Task: estimate the r²SCAN result for Pb3CdTeS3 (Pmmm).
Answer: volume 27.4 Å³/atom

Task: estimate the PBEsol result for cubic Laves phase TiCo2.
Answer: volume 11.7 Å³/atom
In the lab, TiCo2 (Fd-3m) shows a volume of 12.55 Å³/atom (diffraction).

Q: What does r²SCAN give for CuPO4 (P2_1/c, no. 14)?
A: The volume is 11.2 Å³/atom.

Q: What does MS-B86bl give for Ti2RuSi2 (P4/mbm, no. 127)?
A: The volume is 14.6 Å³/atom.

Q: What does r²SCAN give for LiTaN2 (C2/c, no. 15)?
A: The volume is 10.2 Å³/atom.

Task: estimate the r²SCAN result for KAmO2(CO3) (P6_3/mmc, no. 194).
Answer: volume 13.9 Å³/atom

Q: What does HSE06 give for RbLaSeTe (R3m, no. 160)?
A: The volume is 37.6 Å³/atom.

Q: What does r²SCAN give for Ca2SiS4 (Fddd, no. 70)?
A: The volume is 24.2 Å³/atom.

Q: What does BEEF-vdW give for Ti4MnPd3 (P4/mmm, no. 123)?
A: The volume is 15.3 Å³/atom.

Q: What does EAM (force field) give for Pt2Au (I4/mmm, no. 139)?
A: The volume is 15.8 Å³/atom.

Q: What does PBEsol give for rhombohedral La2CoMnO6?
A: The volume is 11.3 Å³/atom.

Q: What does PBEsol+D3 give for zinc blende HgSe?
A: The volume is 28.0 Å³/atom.
In experiments on it, the volume is 28.15 Å³/atom (diffraction).

Q: What does r2SCAN+D3(BJ) give for In2TaAsO8 (Cmmm, no. 65)?
A: The volume is 11.6 Å³/atom.

Task: estimate the r2SCAN+rVV10 result for RbBiH2F8 (P-1, no. 2).
Answer: volume 14.6 Å³/atom

Q: What does r2SCAN+rVV10 give for Na2PaPuTe4 (P2/m, no. 10)?
A: The volume is 32.3 Å³/atom.

Q: What does PBEsol give for Cs2Na2HgAs2 (R-3m, no. 166)?
A: The volume is 37.1 Å³/atom.

Task: estimate the r²SCAN result for PbYIO6 (P-31c, no. 163).
Answer: volume 15.4 Å³/atom

Task: estimate the r²SCAN result for Y2Ni5Cu5 (Pmmm, no. 47).
Answer: volume 13.8 Å³/atom

Task: estimate the PBEsol result for MgHg3Te4 (R3m, no. 160).
Answer: volume 34.2 Å³/atom

Task: estimate the r²SCAN result for Ba3Zn2In2Ge4 (P-3m1, no. 164).
Answer: volume 28.0 Å³/atom

Task: estimate the r²SCAN result for ScPt2 (Pnma, no. 62).
Answer: volume 16.4 Å³/atom

Task: estimate the SevenNet-l3i5 (machine-learned potential) result for PbCd2SnS4 (Pmmm, no. 47).
Answer: volume 23.4 Å³/atom

Q: What does B1WC give for Pd3PtAg2S6 (P-3m1, no. 164) (under 4 GPa pressure)?
A: The volume is 17.0 Å³/atom.

Q: What does PBEsol give for Cd4SSe2Te (P-4m2, no. 115) (-0.5% uniaxial deformation along [001])?
A: The volume is 28.7 Å³/atom.